First-principles data

With r²SCAN, we obtain for CaBi2TiO6 (space group R3, No. 146) a density-of-states mass of conduction electrons of 5.3 m_e, a Nc at 300 K of 3.1e+20 per cm³, an energy distance from the lowest conduction band to the next of 0.10 eV, a mh* of 6.6 m_e, a valence-band density-of-states effective mass of 15 m_e and an effective density of states for holes at T = 300 K of 1.5e+21 per cm³.
With r²SCAN, we obtain for Na2Cr2O7 (space group P-1) a V/N of 14.2 Å³ per atom.
When MoS2 (P63/mmc) is measured, the field gradient asymmetry is 0.01 (for Mo, by magic-angle-spinning NMR, on a powder) and the quadrupole coupling is 3.61 MHz (for Mo, for ⁹⁵Mo, by magic-angle-spinning NMR, on a powder). Calculations on 3R-molybdenum disulfide with r2SCAN+rVV10 yield a Mo-site Vzz of -7.72 ×10²¹ V/m², a Mo quadrupolar asymmetry parameter ηQ of 0.00, an absolute value of the nuclear quadrupole coupling constant of molybdenum of 4.10 MHz and a max. NQR freq. (Mo) of 1.23 MHz.
With HSEsol, we obtain for a (010)-oriented surface of Be2CdSe3 (space group Fdd2, No. 43) (11.6 Å thin film) a surface ionisation energy of 6.27 eV.
Calculations on NiTa2Se6 (space group C2/m, No. 12) (at a pressure of 2 GPa) with r2SCAN+rVV10 yield a maximum first-shell Ni–neighbour separation r_max of 2.322 Å and a volume change of -4.758 %.
Calculations on ZrTaS4 (space group C2/m) with r2SCAN+rVV10 yield a plasma frequency ωp of 3.42 eV, a root mean square (RMS) electron velocity on the Fermi surface of 5.14 ×10⁵ m/s, a resistivity–mean free path product (ρλ) of 22.2 ×10⁻¹⁶ Ω m², a plasma frequency along the direction where it is lowest of 1.09 eV, a largest principal plasma frequency of 4.40 eV and a product of bulk resistivity and mean free path (ρ0λ) along the optimal axis of 14.1 ×10⁻¹⁶ Ω m².
With HSE06, we obtain for Co2As2O7 (cobalt pyroarsenate) (space group P1, No. 1) a max abs(m) in Co atomic spheres of 2.64 Bohr magnetons.
Calculations on p-type carriers in BaCuAs (space group P-6m2, No. 187) with HSE06 + SOC yield a thermopower at 300 K for a doping level of 1e+18 cm⁻³ of 342 uV/K, a thermopower at 300 K for a doping level of 1e+19 cm⁻³ of 170 uV/K and a thermopower at 300 K for a doping level of 1e+20 cm⁻³ of 73 uV/K.